compound, source, volume of the conventional unit cell [Å³]
"CuH4SeO5 (P212121, Z = 4, diffraction)", lab-measured, 450.6
"Sr3NiRhO6 (K4CdCl6 type, R-3c, hexagonal axes, Z = 6)", lab-measured, 882
"PrCoO3 (Pnma, Z = 4, 295 K, powder XRD)", lab-measured, 217.1
"C6BrNF4 (P21/c, 48 atoms per cell, 100 K, diffraction)", lab-measured, 650.7
"Cs2NaLaCl6 (Fm-3m, Z = 4, X-ray powder diffraction)", lab-measured, 1328
"TiRu (Pm-3m, Z = 1, diffraction)", lab-measured, 28.93
"NO2SbF6 (Cmmm, 20 atoms per cell, 150 K, X-ray diffraction)", lab-measured, 278.8
"As4Se3 (Pnma, Z = 4)", lab-measured, 789.4
"TbInO3 (hexagonal YMnO3 type, P63cm, 30 atoms per cell)", lab-measured, 425.2
"LiZn (B32, Fd-3m, Z = 8)", lab-measured, 242.3
"LiLa2SbO6 (P21/c, Z = 2, diffraction)", lab-measured, 256.3
"Li2ThN2 (P-3, Z = 3)", lab-measured, 196.6
"TlAgI2 (I4/mcm, Z = 4, 300 K, X-ray diffraction)", lab-measured, 534.1
"Al3Zr (L12 (α′, metastable), Pm-3m, Z = 1)", lab-measured, 66.43
"C6H7Cl4NSb (P-1, Z = 2, diffraction)", lab-measured, 565.2
"C10H4BrO (P21/c, Z = 4, 300 K, diffraction)", lab-measured, 742.7